Calculated properties

r²SCAN run on PtAg3 (Pm-3m, No. 221) finished: lattice parameter a = 4.055 Å, ρ = 12.91 g/cc, mean nearest-neighbor separation = 2.868 Å, average distance from Ag to its 12 nearest neighbors = 2.868 Å
HSE06 run on Ba2LaRuO6 (R-3, No. 148) finished: lattice parameter a = 6.060 Å, unit-cell edge length c = 14.64 Å, ρ = 6.534 g/cc, mean nearest-neighbor separation = 2.154 Å, shortest Ru nearest-neighbour distance = 1.950 Å, distance from ruthenium to the furthest atom in its first coordination sphere = 1.950 Å
HSE06 run on CaMgSiO4 olivine finished: lattice parameter a = 11.130 Å, lattice parameter b = 6.365 Å, unit-cell edge length c = 4.817 Å; vs measured: a = 11.105, b = 6.381, c = 4.821 Å (diffraction, on the paper's own axes)
revPBE+D3 run on LiMnPO4 (Pnma, No. 62) (remark: D3 may have made this false) finished: lattice parameter a = 10.367 Å, lattice parameter b = 6.086 Å, unit-cell edge length c = 4.721 Å; vs measured: a = 10.46, b = 6.1, c = 4.744 Å (diffraction, on the paper's own axes)
r²SCAN run on NbO (Pm-3m, No. 221), +1% strain applied along the [111] axis finished: lattice parameter a = 4.224 Å, ρ = 7.200 g/cc, mean nearest-neighbor separation = 2.112 Å, shortest Nb nearest-neighbour distance = 2.112 Å, distance from niobium to the furthest atom in its first coordination sphere = 2.112 Å, average transverse strain = -0.296 %; vs measured: unstrained NbO (Pm-3m): density = 7.3 g/cm³ (X-ray); unstrained NbO (cubic, Pm-3m): a = 4.211 Å
r²SCAN run on CdSnAsSb (Cc, No. 9), -1% strain applied along the [001] axis finished: lattice parameter a = 9.003 Å, lattice parameter b = 9.034 Å, unit-cell edge length c = 7.564 Å, ρ = 5.653 g/cc, mean nearest-neighbor separation = 2.686 Å, shortest As nearest-neighbour distance = 2.633 Å
r²SCAN run on MgGa2SnN4 (I-42m, No. 121), Bi_Sn, 1 out of 4 finished: lattice parameter a = 4.669 Å, unit-cell edge length c = 9.415 Å, average distance from the dopant site to its 4 nearest neighbors = 2.215 Å, change in cell volume per atom = 1.776 %
PBEsol run on CaScZnGa, thin (110)-oriented layer, ~7 Å thick finished: lattice parameter a = 4.873 Å, lattice parameter b = 6.891 Å, mean nearest-neighbor separation = 2.897 Å, geometric thickness (center to center of the outermost atoms) = 5.585 Å
r2SCAN+D3(BJ) run on HfTaSnTe6 (P3m1, No. 156), +1% strain applied along the [11-20] axis finished: lattice parameter a = 3.932 Å, unit-cell edge length c = 20.26 Å, ρ = 7.564 g/cc, mean nearest-neighbor separation = 2.868 Å, shortest Te nearest-neighbour distance = 2.831 Å, distance from tellurium to the furthest atom in its first coordination sphere = 2.911 Å
PBEsol run on CrCo2Ge (P4/mmm) finished: lattice parameter a = 3.917 Å, unit-cell edge length c = 2.967 Å, ρ = 8.846 g/cc, mean nearest-neighbor separation = 2.457 Å, shortest Ge nearest-neighbour distance = 2.457 Å, distance from germanium to the furthest atom in its first coordination sphere = 2.967 Å
r²SCAN run on V2Ir3Zn (P4/mmm, No. 123), at p = 1.5 GPa finished: lattice parameter a = 2.806 Å, unit-cell edge length c = 10.42 Å, ρ = 15.06 g/cc, mean nearest-neighbor separation = 2.601 Å, shortest Ir nearest-neighbour distance = 2.565 Å, distance from iridium to the furthest atom in its first coordination sphere = 2.806 Å
r2SCAN+D3(BJ) run on ZrTiTe4 (P2/m, No. 10) finished: lattice parameter a = 6.614 Å, lattice parameter b = 3.886 Å, unit-cell edge length c = 6.741 Å; vs measured: c = 6.55 Å (X-ray diffraction, on the paper's own axes)